First-principles data

Ni4Pd5Ag (P4/mmm, No. 123)
functional: r²SCAN
average Bader volume of Ni: 10.8 Å³
average Bader volume of Pd: 15.3 Å³
average Bader volume of Ag: 15.4 Å³

zircon-type ZrSiO4 (I41/amd, No. 141), interstitial W diffusion, 6+ charge state
functional: r²SCAN
migration barrier Em in the [0 0 1] direction: 1.42 eV
3D migration energy Em (upper bound): 2.07 eV

Zr3Mn2Pd (P4/mmm, No. 123)
functional: r²SCAN
Re εr at 633 nm wavelength: -2.9
imaginary relative permittivity (2nk) at 633 nm: 17

ordered K0.4Li0.6I (C2/m, No. 12)
functional: r2SCAN+rVV10
m*_DOS (electrons): 0.32 m₀
effective density of states at the conduction band edge at room temperature: 4.5e+18 cm⁻³
splitting between the lowest and second-lowest conduction bands: 0.91 eV
mh*: 1.5 m₀
density of states effective mass of holes: 1.8 m₀
hole effective density of states (Nv) at room temperature: 6e+19 cm⁻³

C12H2AgBr2N4 (P-1, No. 2)
functional: r2SCAN + SOC
remark: The undoped crystal's own electrons and holes change the coefficient by 10 μV/K or more up to 10¹⁸ per cm³ at 300 K, up to 10²⁰ at 600 K and up to 10²⁰ at 900 K, and the second set's often at heavier doping and lower temperature too. Those values hang on the gap, and on giving electrons and holes the same relaxation time. r2SCAN usually makes a gap too narrow. HSE06 gives these bands a gap of 0.55 eV
conductivity-to-relaxation-time ratio (undoped, most conductive direction, 300 K): 0.016 ×10¹⁸ per Ω m s
conductivity-to-relaxation-time ratio (undoped, most conductive direction, 600 K): 0.73 ×10¹⁸ per Ω m s
conductivity-to-relaxation-time ratio (undoped, most conductive direction, 900 K): 2.5 ×10¹⁸ per Ω m s
undoped electrical conductivity over relaxation time along the second principal axis at room temperature: 0.0075 ×10¹⁸ per Ω m s
undoped electrical conductivity over relaxation time along the second principal axis at 600 K: 0.33 ×10¹⁸ per Ω m s
undoped electrical conductivity over relaxation time along the second principal axis at 900 K: 1.1 ×10¹⁸ per Ω m s

Ca2Pt2Ge3 (Cmcm)
functional: r²SCAN
mean interband ε″ (800–2500 nm): 17

SrHgUBr6 (P-31c, No. 163)
functional: r2SCAN+rVV10
heat of formation: -1.6 eV atom⁻¹

Mg2InMoO6 (P1)
functional: r2SCAN+U
closest Mo–O contact distance: 1.84 Å
closest Mg–O contact distance: 1.99 Å
closest In–O contact distance: 2.08 Å

zinc cyanamide (I-42d, No. 122)
functional: HSE06
a: 8.957 Å
length of lattice vector c: 5.378 Å
mass per unit volume: 3.245 g/cm³
avg. NN distance rNN: 1.416 Å
mean nearest-neighbour (NN) distance of zinc for a coordination number of 4: 2.022 Å
experimental value: a = 8.805, c = 5.433 Å (293 K, diffraction)

MgCdSc3Ag (I4/mmm, No. 139), -2% equibiaxial strain in (110)
functional: r2SCAN+SOC
electronic DOS in a window of about ±0.4 eV centered on the Fermi energy: 0.866 states/eV per atom

GdNiSn (Pnma)
functional: r²SCAN
main component Vzz of the EFG tensor at Gd: 4.37 ×10²¹ V/m²
asymmetry parameter of the electric field gradient at Gd: 0.71
absolute value of the nuclear quadrupole coupling constant of gadolinium: 134 MHz
highest-frequency Gd NQR line: 72.5 MHz
main component Vzz of the EFG tensor at Ni: 2.29 ×10²¹ V/m²
asymmetry parameter of the electric field gradient at Ni: 0.92

ZnGeAsP (Cc), Sb on Ge's site
functional: r2SCAN with HSE06 band edges
number of unpaired electrons per defect of charge +1: 0.00
number of unpaired electrons per defect of charge 0: 1
number of unpaired electrons per defect of charge -1: 0.00

Cu2HgGeSeS2Te (Cm, No. 8)
functional: PBEsol
heat of formation: -0.2 eV atom⁻¹

KThP3O10 (P212121, No. 19)
functional: r2SCAN + SOC
magnitude of the valence-band spin splitting: 3 meV
spin-orbit-induced spin splitting in the conduction band: 6 meV

Sc3Au2Ga3 (P-62m)
functional: r²SCAN
Sc 3d contribution to N(EF) in states per eV per Sc atom: 0.66
Au 5d contribution to N(EF) in states per eV per Au atom: 0.067
Ga 4s contribution to N(EF) in states per eV per Ga atom: 0.050
Ga 4p contribution to N(EF) in states per eV per Ga atom: 0.34

BaCu2Ga2 (I4/mmm, No. 139)
functional: r²SCAN
bare plasma frequency ωpl: 4.87 eV
root-mean-square Fermi velocity: 6.89 ×10⁵ m/s
ρλ: 15.4 ×10⁻¹⁶ Ω m²
ħω_p,min: 4.05 eV
highest plasma frequency ωp in any direction: 5.23 eV
resistivity–mean free path product along the best axis: 13.2 ×10⁻¹⁶ Ω m²

CrMoO4 (I41md, No. 109)
functional: r2SCAN+U
m*_DOS (electrons): 3.0 m₀
effective density of states at the conduction band edge at room temperature: 1.3e+20 cm⁻³
energy separation to the next conduction band of the same spin: 0.26 eV
ΔE from CBM to opposite-spin CBM: 0.85 eV
mh*: 1.8 m₀
density of states effective mass of holes: 1.7 m₀

Co2Te2BrCl (Pmm2)
functional: r2SCAN+rVV10
largest sphere-integrated spin magnetisation: 0.51 μB

Ba2HgAs2 (Cmc21)
functional: HSE06
a: 4.607 Å
cell parameter along the b axis: 17.47 Å
length of lattice vector c: 8.112 Å
mass per unit volume: 6.358 g/cm³
avg. NN distance rNN: 2.964 Å
minimum first-shell distance around Ba: 3.202 Å

boron (Pnnm, No. 58), Si_B, 4g site at (0.33, 0.98, 0)
functional: HSE06
remark: further charges may be stable
(+/0) thermodynamic transition level above the valence band edge: 2.17 eV
(+/0) thermodynamic transition level below the conduction band edge: 0.04 eV

TlAg2RhF6 (R-3, No. 148)
functional: r²SCAN
electron effective mass in the ab plane: 0.78 m₀
c-axis electron effective mass: 1.0 m₀

KTl2VCl5 (Immm, No. 71)
functional: r2SCAN+U+rVV10 shifted to the HSE06 gap
n∞: 1.88
ion-clamped dielectric constant: 3.53
RI at 589 nm: 1.93
birefringence Δn at long wavelengths: 0.074
birefringence value (Δn) at λ = 589 nm: 0.087
reciprocal dispersive power: 24

gray As (R-3m)
functional: r2SCAN+rVV10
atomic volume: 22 Å3/atom
experimental value: volume = 21.30 Å³/atom (4 K, diffraction)

ScFeB4 (Pbam, No. 55)
functional: r2SCAN, with independent particles
thin-film extinction coefficient (k) at λ = 365 nm: 2.33
real part of the film's complex refractive index at 365 nm: 2.95